DFT results

## CaMgSn (space group P2₁/m)
HSE06 hybrid DFT results
calculated lowest direct bandgap: 0.27 eV
calculated E_g^SOC: 0.13 eV
calculated direct band gap with SOC: 0.13 eV

## Co₄SnS₈ (space group F4̄3m)
r2SCAN meta-GGA results
calculated lowest direct bandgap: 0.89 eV
calculated E_g^SOC: 0.79 eV

## Hg₃In₂S₆ (space group R3)
HSE06 hybrid DFT results
calculated lowest direct bandgap: 1.51 eV
calculated E_g^SOC: 1.49 eV
calculated direct band gap with SOC: 1.49 eV

## AgCuZnGeSe₄ (space group I4̄)
HSE06 hybrid DFT results
calculated lowest direct bandgap: 1.25 eV
calculated E_g^SOC: 1.19 eV
ρ: 5.51 g/cm^3
energy relative to competing phases: -1 meV per atom

## KLaSe2 (space group R-3m)
HSE06 hybrid DFT results
calculated lowest direct bandgap: 3.41 eV
calculated E_g^SOC: 2.85 eV
calculated direct band gap with SOC: 3.28 eV

## Ba₂BiAt (space group R3̄m)
HSE06 hybrid DFT results
calculated lowest direct bandgap: 1.54 eV
calculated E_g^SOC: 0.90 eV
calculated direct band gap with SOC: 1.03 eV

## Ac₂ZnCrO₆ (space group P4/mmm)
HSE06 hybrid DFT results
calculated lowest direct bandgap: 1.95 eV
calculated E_g^SOC: 1.76 eV

## KNaNdNbO5 (space group P4/nmm)
HSE06 hybrid DFT results
remark: 4f levels left out
calculated lowest direct bandgap: 4.89 eV

## barium zinc oxysulfide (space group Cmcm), r2SCAN-optimized structure
G0W0 from r2SCAN results
calculated lowest direct bandgap: 4.21 eV

## CsPbTaO₄ (space group P2₁/m)
HSE06 hybrid DFT results
calculated lowest direct bandgap: 4.36 eV
calculated E_g^SOC: 4.10 eV
calculated direct band gap with SOC: 4.22 eV

## KLiPbS₂ (space group C2/m)
r2SCAN+rVV10 results
calculated lowest direct bandgap: 2.16 eV
calculated E_g^SOC: 1.98 eV

## Rb2SeF6 (space group P-3m1)
HSE06 hybrid DFT results
calculated lowest direct bandgap: 5.75 eV
calculated E_g^SOC: 5.37 eV

## Cu₄ZrS₄ (space group I4̄2m)
HSE06 hybrid DFT results
calculated lowest direct bandgap: 2.93 eV
calculated E_g^SOC: 2.75 eV

## NaLiGe₄O₉ (space group Pca2₁)
HSE06 hybrid DFT results
calculated lowest direct bandgap: 4.80 eV
calculated E_g^SOC: 4.80 eV

## CsPtTeO₆ (space group P312)
HSE06 hybrid DFT results
calculated lowest direct bandgap: 1.19 eV

## BaOsO₄Br (space group C2/m)
r2SCAN+rVV10 results
calculated lowest direct bandgap: 0.49 eV
calculated E_g^SOC: 0.47 eV

## Y₂AmF₈ (space group C2/m)
HSE06 hybrid DFT results
calculated lowest direct bandgap: 2.86 eV
calculated E_g^SOC: 2.13 eV

## CaSn₆Os₂F₆ (space group Fm3̄m)
r2SCAN meta-GGA results
calculated lowest direct bandgap: 1.98 eV

## PuWO₆ (space group R3̄)
HSE06 hybrid DFT results
calculated lowest direct bandgap: 2.20 eV

## cesium zinc borate fluoride (space group R32)
r2SCAN meta-GGA results
calculated lowest direct bandgap: 4.55 eV

## C₄₂H₂₂N₈O₂ (space group C2)
HSE06 hybrid DFT results
calculated lowest direct bandgap: 1.41 eV
calculated E_g^SOC: 1.41 eV

## Ca₂WMoO₆ (space group P2₁/c)
HSE06 hybrid DFT results
calculated lowest direct bandgap: 1.33 eV

## CuPt₃O₆ (space group Cmmm)
HSE06 hybrid DFT results
calculated lowest direct bandgap: 0.15 eV

## sodium indium tungstate (space group P2/c)
PBE0 results
calculated lowest direct bandgap: 5.64 eV
calculated E_g^SOC: 5.59 eV
ρ: 7.06 g/cm^3
energy relative to competing phases: -8 meV per atom
experiment: density = 7.14 g/cm³ (X-ray density, X-ray diffraction)

## C6H8Cl2N4 (space group C2/c)
HSE06 hybrid DFT results
calculated lowest direct bandgap: 4.66 eV
calculated E_g^SOC: 4.66 eV

## pyrite-type SiN₂
HSE06 hybrid DFT results
calculated lowest direct bandgap: 7.33 eV

## tetragonal thallium monoselenide, after r2SCAN+rVV10 structural relaxation
HISS results
calculated lowest direct bandgap: 1.24 eV
experiment: smallest direct gap = 1.05 eV (along c, polarised optical measurement)

## Li₂CeAs₂ (space group P3̄m1)
HSE06 hybrid DFT results
calculated lowest direct bandgap: 1.60 eV
calculated E_g^SOC: 1.12 eV

## RaCa2O3 (space group P-3m1)
HSE06 hybrid DFT results
calculated lowest direct bandgap: 3.87 eV
calculated E_g^SOC: 3.65 eV

## C₃₀H₂₄N₄O₂ (space group P1)
r2SCAN+rVV10 results
calculated lowest direct bandgap: 2.51 eV

## C₅H₁₈CeClO₁₀ (space group P1̄)
r2SCAN+rVV10 results
calculated lowest direct bandgap: 1.06 eV

## NaSr₂InI₆ (space group R3)
r2SCAN+rVV10 results
calculated lowest direct bandgap: 3.39 eV
calculated E_g^SOC: 3.30 eV